First-principles data

| Crystal | Symmetry | Case | expt. | Functional | Remark | V/N [A^3/atom] |
|---|---|---|---|---|---|---|
| NbO2 | C2 | - | NbO2 (I41/a): volume = 11.69 Å³/atom (diffraction) | r2SCAN | - | 12.9 |
| Zn2HgAsI3 | Pm, #6 | - | - | PBEsol | - | 33.4 |
| Sr2FeTaO6 | P4/mmm, #123 | - | Sr2FeTaO6 (P21/c): volume = 12.57 Å³/atom (diffraction) | PBEsol | - | 12.3 |
| NaThPd6 | P4/mmm | - | - | r2SCAN | - | 17.1 |
| Fe1−xMox (x = 0.75) | Im-3m, #229 | chemically disordered alloy | - | r2SCAN | - | 14.8 |
| Pb2FeNbO6 | Fm-3m, #225 | - | - | MS0 | not the ground state; doubtful | 12.1 |
| L12 Ni3Fe | - | - | volume = 11.14 Å³/atom (diffraction) | MACE-MPA-0 (machine-learned potential) | - | 11.2 |
| HgCdAsBr | Pmc21 | - | - | r²SCAN+rVV10 | - | 30.6 |
| HfPdCuGe2 | I-4m2, #119 | - | - | r²SCAN+SOC | - | 15.9 |
| UTe2Br2 | C2/m, #12 | - | - | r²SCAN+rVV10 | - | 34.0 |
| MnScWO6 | P42nm | - | - | r²SCAN+U | - | 11.3 |
| NbSeBr | R3m | - | - | r2SCAN | - | 24.4 |
| NbMo3C4 | Fmm2, #42 | - | - | PET-OMAD-S (machine-learned potential) | - | 10.4 |
| LaCoN3 | C2/m, #12 | - | - | r²SCAN+rVV10 | - | 15.5 |
| scheelite-type BaMoO4 | I41/a | +1.5% uniaxial strain along [100] | unstrained BaMoO4 (I41/a): volume = 16.67 Å³/atom (298 K, diffraction) | PBEsol | - | 16.4 |
| Bi2I | Cmcm, #63 | - | - | r²SCAN+rVV10 | - | 38.7 |